Sr2CaMoO6 [Pmmn] was studied in GW (G₀W₀@r2SCAN), where its calculated band gap equals 3.95 eV. In the lab, Sr2CaMoO6 (P21/c) shows a band gap of 2.7 eV (powder, diffuse reflectance).
Within HSE, Na$_{3}$ReBr$_{8}$ [C222] is found to have a calculated band gap of 0.00 eV.
Cd$_{3}$Ga$_{2}$Ti$_{3}$O$_{12}$ [P1] was studied in r2SCANh, where its calculated band gap equals 3.97 eV.
Within HSE, CsK$_{3}$Sb$_{2}$O$_{5}$ [Cm] is found to have a calculated band gap of 4.06 eV.
Within HSE, ferric selenite [P6$_{3}$/m] is found to have a calculated band gap of 3.66 eV.
UNBr [R-3m] was studied in HSE, where its calculated band gap equals 1.16 eV.
Li2TbYTe4 [P2/m] was studied in HSE (remark: 4f levels left out), where its calculated band gap equals 1.01 eV.
Within HSE, Na$_{5}$NCl$_{2}$ [R$\bar{3}$m] is found to have a calculated band gap of 0.54 eV.
Within HSE, AlGa$_{3}$N$_{4}$ [P$\bar{4}$3m] is found to have a calculated band gap of 3.64 eV. In experiments on Al0.25Ga0.75N (alloy), the optical gap is 4.2 eV (film, nanostructure, 10 K, approximate absorption edge, waveguide layer in GaN quantum dot heterostructure, photoluminescence excitation).
TiNiGe half-Heusler(110) (slab thickness = 9.9 Å) was studied in HSE, where its calculated band gap equals 0.35 eV.
Within r2SCAN+rVV10, dimolybdenum nitride [P$\bar{3}$1m] is found to have a calculated band gap of 0.00 eV. As measured, Mo2N (phase not stated) has a band gap of 0 eV (a metal, no gap).
Within r²SCAN, CuPt2ScO6 [P2] is found to have a calculated band gap of 0.41 eV.
RbNa$_{3}$Ag$_{2}$Sb$_{2}$ [Pm] was studied in HSE, where its calculated band gap equals 0.99 eV.
Within HSE, Ba3InN3 [P63/m] is found to have a calculated band gap of 1.07 eV.
AcAg$_{2}$F$_{6}$ [C2/m] was studied in HSE, where its calculated band gap equals 0.00 eV.
Within HSE, hexagonal YH$_{3}$O$_{3}$(10$\bar{1}$0) (slab thickness = 10.8 Å) is found to have a calculated band gap of 5.39 eV.
CeEuOS$_{2}$ [P4/nmm] was studied in HSE, where its calculated band gap equals 0.00 eV.
Sr$_{4}$Ca$_{2}$PbSnO$_{2}$ [P4/mmm] was studied in r²SCAN, where its calculated band gap equals 0.00 eV.
V$_{2}$SnS$_{4}$Se$_{2}$ [P3m1] was studied in DFT-LDA, where its calculated band gap equals 0.00 eV.
Within HSEsol, Zr$_{2}$TeSe$_{6}$ [C2/m] is found to have a calculated band gap of 1.15 eV.
Within HSE, BaThInP$_{3}$ [Cmcm] is found to have a calculated band gap of 1.21 eV.
Within DFT-LDA, Zr$_{6}$FeAl$_{2}$ [P$\bar{6}$2m] is found to have a calculated band gap of 0.00 eV.
La$_{2}$Br$_{4}$ICl [Amm2] was studied in evGW0@r2SCAN, where its calculated band gap equals 5.35 eV.
HgMnBr$_{4}$ [R$\bar{3}$m] was studied in r2SCAN+U+rVV10, where its calculated band gap equals 2.40 eV.